{"formula": "Fe3Al (triiron aluminide)", "sg": "Pm-3n", "xc": "r²SCAN + SOC", "orbital moments (spins along a, Fe) [μB]": 0.051, "orbital moments (spins along a, Al) [μB]": 0.006}
{"formula": "Mg6InGa2", "sg": "Immm", "xc": "DFT-r2SCAN", "colour CIELAB (L*)": 90, "colour CIELAB (a*)": 0.00, "colour CIELAB (b*)": -2, "colour CIELAB (C*)": 2}
{"formula": "USbBi", "sg": "P4/nmm", "case": "+3.6% biaxial strain in the (001) plane", "xc": "LDA+SOC", "density of states within about 0.4 eV of the Fermi level [states/eV per atom]": 1.839, "largest spin moment on one atom [μB]": 1.532, "largest orbital moment on one atom, in size [μB]": 2.953}
{"formula": "Sr2TaVO6", "sg": "I4/m", "xc": "DFT-HSE06", "theoretical band gap [eV]": 2.06}
{"formula": "CsTlHgCl6", "sg": "P312", "xc": "r²SCAN+rVV10 shifted to the HSE06 gap", "onset of direct absorption at 1 per μm [eV]": 3.65, "theoretical onset above band gap [eV]": 0.28, "onset of direct absorption at 10 per μm [eV]": 4.22, "direct absorption at 589 nm [per μm]": 0.00, "efficiency of an ideal solar cell 0.5 μm thick by direct absorption [%]": 0.6}
{"formula": "β-NaCaAlF6", "case": "free holes", "xc": "HSE06 + SOC", "remark": "The holes are so heavy that they may hop rather than move in bands, which the calculation assumes", "Seebeck coefficient at 300 K (doping 1e+18 per cm³) [μV/K]": 828, "Seebeck coefficient at 300 K (doping 1e+19 per cm³) [μV/K]": 630, "Seebeck coefficient at 300 K (doping 1e+20 per cm³) [μV/K]": 431, "Seebeck coefficient at 300 K (doping 1e+21 per cm³) [μV/K]": 231}
{"formula": "Y2Ag3Cd3", "sg": "R3m", "xc": "DFT-r2SCAN", "permittivity at 633 nm (ε1)": -7.2, "permittivity at 633 nm (ε2)": 9.0}
{"formula": "AlCrO2Cl2", "sg": "Pmm2", "xc": "r²SCAN+U+rVV10 shifted to the HSE06 gap", "onset of direct absorption at 1 per μm [eV]": 3.99, "theoretical onset above band gap [eV]": 0.03, "onset of direct absorption at 10 per μm [eV]": 4.31, "direct absorption at 589 nm [per μm]": 0.00, "efficiency of an ideal solar cell 0.5 μm thick by direct absorption [%]": 0.0}
{"formula": "ZrTiPt", "sg": "Imma", "xc": "DFT-r2SCAN", "mean Bader charge (Zr) [e]": 1.31, "mean Bader charge (Ti) [e]": 0.81, "mean Bader charge (Pt) [e]": -2.12}
{"formula": "La3Pt2AuIn3", "sg": "P-62m", "xc": "DFT-r2SCAN", "reflectance (450 nm) [%]": 48, "reflectance (550 nm) [%]": 53, "reflectance (633 nm) [%]": 58, "reflectance (650 nm) [%]": 60}
{"formula": "orthorhombic cadmium metatitanate", "sg": "Pnma", "case": "+1.6% uniaxial strain along [001]", "xc": "mBJ", "median energy of the optical transitions [eV]": 6.114}
{"formula": "VPS4", "sg": "C2/m", "xc": "r²SCAN+rVV10", "remark": "has imaginary modes; without LO-TO splitting", "highest zone-center phonon [cm-1]": 578}
{"formula": "Nb3Pd4Si4", "sg": "Immm", "xc": "DFT-HSE06", "density of states within about 0.4 eV of the Fermi level [states/eV per atom]": 0.386}
{"formula": "Rh5Co", "sg": "P4/mmm", "case": "-3% uniaxial strain along [001]", "xc": "MACE-MPA-0 (machine-learned potential)", "volume [Å³/atom]": 13.6}
{"formula": "CaRuGa2", "sg": "R-3m", "case": "Ir incorporated on the Ru sublattice (IrRu), 1 in 8", "xc": "DFT-r2SCAN", "density of states within about 0.4 eV of the Fermi level [states/eV per atom]": 0.434}
{"formula": "CsIn2AcI6", "sg": "R3", "xc": "r²SCAN+rVV10", "nearest neighbours (Ac–I) [Å]": 3.25, "nearest neighbours (In–I) [Å]": 3.38, "nearest neighbours (Cs–I) [Å]": 3.75}
{"formula": "Cd3SbI3", "sg": "Pm-3m", "xc": "optB88-vdW", "formation energy [eV/atom]": -0.54}
{"formula": "Be2SnSiP4", "sg": "I-4", "xc": "DFT-r2SCAN", "formation energy [eV/atom]": -0.36}
{"formula": "Ba2Ag2SeTeF2", "sg": "P4mm", "case": "Bi substituting for Se, 1 in 4", "xc": "r²SCAN+D4", "remark": "doubtful", "net spin moment of the cell [μB]": 0.333, "largest spin moment on one atom [μB]": 0.080}
{"formula": "Fe6RhIr5", "sg": "Cmmm", "xc": "DFT-r2SCAN", "magnetic moment [μB/atom]": 0.00}
{"formula": "FrIBr6", "sg": "C2/m", "xc": "r²SCAN+rVV10", "hole mass (at 24° from [101]) [m_e]": 0.36, "hole mass (along b) [m_e]": 0.63, "hole mass (at 4° from [10−1]) [m_e]": 3.7}
{"formula": "ordered In0.5Al0.5Bi", "sg": "I-42d", "case": "on the lattice of InGaBi2", "xc": "DFT-r2SCAN", "mean distance to the nearest neighbour [Å]": 2.800, "mean distance from the Al site to its 4 nearest neighbours [Å]": 2.760}
{"formula": "SrZnSn2", "sg": "P21/m", "xc": "DFT-r2SCAN", "states at Fermi level with spin-orbit coupling [per eV per atom]": 0.23}
{"formula": "LiAc4PtO8", "sg": "Cmmm", "xc": "DFT-r2SCAN", "energy above hull [meV/atom]": 0.0, "cohesive energy [eV/atom]": 6.12, "density [g/cm³]": 9.12, "formation energy with spin-orbit coupling [eV/atom]": -2.967}
{"formula": "GdNbO4", "sg": "I41/amd", "xc": "SOGGA", "theoretical band gap [eV]": 3.64, "expt.": "GdNbO4 (C2/c): optical gap 4.93 eV (from a fit that allows for excitons, at an unstated temperature, by diffuse reflectance, on a powder)"}
{"formula": "α-calcium zinc phosphate", "case": "at 600 K", "xc": "DFT-r2SCAN", "frequency below which heat is carried (50%) [cm-1]": 45, "frequency below which heat is carried (90%) [cm-1]": 161}
{"formula": "La2Pt4Sn3Ge", "sg": "P-4m2", "xc": "DFT-r2SCAN", "plasma frequency [eV]": 4.38, "rms Fermi velocity [×10⁵ m/s]": 5.55, "resistivity times mean free path [×10⁻¹⁶ Ω m²]": 15.1, "lowest plasma frequency [eV]": 2.33, "highest plasma frequency [eV]": 5.10, "resistivity times mean free path along best axis [×10⁻¹⁶ Ω m²]": 11.4}
{"formula": "Hf4Ru5Ga", "sg": "P4/mmm", "xc": "DFT-r2SCAN", "unscreened plasma energy of free electrons [eV]": 4.05, "least unscreened plasma energy over polarisations [eV]": 3.09, "lowest plasmon [eV]": 15.91, "sunlight absorbed by an opaque piece [%]": 49, "daylight through a 10 nm film [%]": 22, "width of hyperbolic range [eV]": 0.00}
{"formula": "YSc2Rh3", "sg": "P4/mmm", "xc": "DFT-r2SCAN", "colour CIELAB (L*)": 73, "colour CIELAB (a*)": 4, "colour CIELAB (b*)": 19, "colour CIELAB (C*)": 19}
{"formula": "AgBF4 (silver fluoroborate)", "sg": "Pnma", "xc": "DFT-r2SCAN", "electron density of states mass [m_e]": 0.62, "effective density of conduction states at 300 K [per cm³]": 1.2e+19, "distance to the next conduction band [eV]": 1.80, "hole mass [m_e]": 14, "hole density of states mass [m_e]": 18, "effective density of valence states at 300 K [per cm³]": 2e+21}
{"formula": "CaMn2O5", "sg": "Pmmn", "xc": "DFT-PBEsol", "density [g/cm³]": 4.238, "mean distance to the nearest neighbour [Å]": 1.844, "lattice constant a [Å]": 3.633, "lattice constant b [Å]": 11.28, "lattice constant c [Å]": 4.396, "mean distance from the Mn site to its first shell of neighbours [Å]": 1.697}
{"formula": "Rb2CuAuO4", "sg": "Amm2", "xc": "DFT-r2SCAN", "theoretical least direct gap [eV]": 1.44, "theoretical band gap with spin-orbit coupling [eV]": 0.93}